IrBiTe (P2₁/c) was studied in r2SCAN+rVV10, where its calculated density equals 12.05 g/cc, its formation energy ΔE_cp relative to the most competing phases equals 18 meV per atom, its E_coh per atom equals 4.49 eV/atom and its density of states at the Fermi level equals 0.13 per eV per atom. Measurements on IrBiTe (pyrite-type derivative) find a density of 12.79 g/cm³ (298 K, X-ray density). Within r2SCAN meta-GGA, MnTlCl₄ (R3̄) is found to have a calculated density of 4.11 g/cc, a formation energy ΔE_cp relative to the most competing phases of 6 meV per atom and an E_coh per atom of 3.06 eV/atom. Within HSE06 hybrid DFT, ZnCsBO₃ (P2₁3) is found to have an atomic volume of 17.2 Å³ per atom. Within r2SCAN meta-GGA, CsNiI3 (P63/mmc) is found to have a maximum atomic magnetic moment μ_max of 1.44 μB. Within DFT (PBEsol), NaCl-type lanthanum monosulfide (biaxially strained by +1% in the (001) plane) is found to have a calculated density of 5.700 g/cc, an avg. NN distance r_NN of 2.897 Å, a shortest S nearest-neighbour distance of 2.897 Å, a longest S–neighbour distance in the first coordination sphere of 2.932 Å and an ε_⊥ (normal to the (001) plane) of -0.206 %. Experiment gives unstrained LaS (Fm-3m) a density of 5660 kg/m³. RbAg3S2 (C2/m) was studied in HSE06 hybrid DFT, where its computed min. direct gap equals 1.22 eV. Within r2SCAN meta-GGA, In₂BaSb₂ (P6₃/mmc) is found to have a calculated density of 5.64 g/cc, a formation energy ΔE_cp relative to the most competing phases of -19 meV per atom, an E_coh per atom of 3.07 eV/atom and a density of states at the Fermi level of 0.00 per eV per atom. Within SevenNet-l3i5 (machine-learned potential), Nb₂VCN₂ (P6̄m2) (remark: without LO-TO splitting) is found to have a highest optical phonon frequency at Γ of 588 cm^-1. RbPb2PBr2 (P-6m2) (+1% biaxial strain in the (0001) plane) was studied in r2SCAN meta-GGA, where its computed band gap equals 0.48 eV. Within r2SCAN+rVV10, RhTlTeBr₂ (C2/m) is found to have a computed band gap of 1.00 eV. Within r2SCAN meta-GGA, antiperovskite AlLa₃N is found to have an rms Fermi velocity of 4.91 10⁵ m/s. Within r2SCAN meta-GGA, Ba5Cd2Ga3Pb (P-6m2) is found to have a calculated density of 5.95 g/cc, an E_coh per atom of 2.68 eV/atom and a density of states at the Fermi level of 0.207 per eV per atom. potassium tetrachloroferrate(III) (P2₁/c) was studied in r2SCAN+U+rVV10, where its maximum atomic magnetic moment μ_max equals 4.00 μB, its μ_0M equals 0.00 T and its E(lowest non-FM order) − E(FM) equals -69.8 meV per magnetic atom. Within r2SCAN meta-GGA, PdLi (R3̄m) is found to have a ΔE_f of -0.41 eV/atom. Within r2SCAN meta-GGA, PbZr₃ (I4/mmm) is found to have a ΔE_f of -0.21 eV/atom. B-tantalum pentoxide was studied in HSE06 hybrid DFT, where its computed min. direct gap equals 4.94 eV. As measured, Ta2O5 (Amm2) has a band gap of 4.0 eV (powder, diffuse reflectance). InGd₃N (Pm3̄m) was studied in r2SCAN meta-GGA, where its calculated density equals 8.60 g/cc, its formation energy ΔE_cp relative to the most competing phases equals -77 meV per atom, its E_coh per atom equals 4.93 eV/atom and its density of states at the Fermi level equals 0.31 per eV per atom. PtCoBa₂O₆ (C2) was studied in r2SCAN+U, where its magnetic moment per atom equals 0.00 Bohr magnetons per atom. zinc-blende cadmium sulfide (biaxially strained by +1.5% in the (110) plane) was studied in HSE06@PBE, where its computed band gap equals 1.92 eV. Experiment gives unstrained CdS (sphalerite, F-43m) a band gap of 2.42 eV (298 K). Within r2SCAN meta-GGA, CuYbAs (P6₃/mmc) is found to have an elastic shear modulus of 46 GPa and a Young modulus of 116 GPa. MnNi₄O₅ (R3̄m) was studied in HSE06 hybrid DFT, where its ΔE_f equals -1.56 eV/atom. Rb5Hf2Cl13 (C2/m) was studied in r2SCAN meta-GGA, where its calculated density equals 3.17 g/cc, its formation energy ΔE_cp relative to the most competing phases equals 28 meV per atom and its E_coh per atom equals 3.93 eV/atom. Within DFT (PBE), AlBP₂ (P4̄m2) (biaxially strained by -0.75% in the (110) plane) is found to have a wavenumber of the lowest-lying optical phonon at the Brillouin zone centre (negative if imaginary) of 188.1 cm^-1. DySCl (Pmmn) was studied in r2SCAN+D4, where its ΔE_f equals -2.55 eV/atom. LiAgPo (F-43m) was studied in r2SCAN+rVV10, where its ΔE_f equals -0.42 eV/atom. MgSnO₂ (P4/nmm) was studied in AM05, where its atomic volume equals 14.0 Å³ per atom. Within a learned potential, Reuss's bound at 300 K, on a structure that the potential relaxed and DFT didn't, Ir₃Mg₂Ge (P6₃/mmc) is found to have a MLFF Reuss bound on the bulk modulus at room temperature of 172 GPa. Cd₃Tb (P6₃/mmc) was studied in PBEsol, quasi-harmonic to first order, where its α_L (directional mean, 300 K, PBEsol) equals 18.0 10⁻⁶/K, its Grüneisen γ (PBEsol, 300 K) equals 1.96 and its isochoric thermal pressure coefficient at room temperature calculated with the PBEsol functional equals 3.60 MPa/K. wurtzite zinc sulfide (under uniaxial strain of -3% in the [0001] direction) was studied in HSE06@PBE, where its computed direct gap E_g,dir equals 3.530 eV. Experiment gives unstrained ZnS (2H, P63mc) a band gap of 3.91 eV (2 K, gap at Gamma). Within HSE06 hybrid DFT, Cu₂Li₂O₃ (Immm) is found to have a computed min. direct gap of 3.97 eV and a calculated density of 4.12 g/cc. Within HSEsol, magnesium telluride (P4₂/mnm) is found to have an atomic volume of 34.5 Å³ per atom. Experimentally, MgTe (P63mc) has a volume of 32.42 Å³/atom (diffraction). Pt₂AgRu (P3m1) was studied in DFT (PBEsol), where its wavenumber of the lowest-lying optical phonon at the Brillouin zone centre (negative if imaginary) equals 43.27 cm^-1, its ρ_ph(300 K) in the ab plane equals 21.52 uOhm cm, its ρ_ph(300 K) along c equals 34.08 uOhm cm, its electron-phonon coupling parameter equals 0.576 and its electron mean free path at room temperature equals 3.882 nm.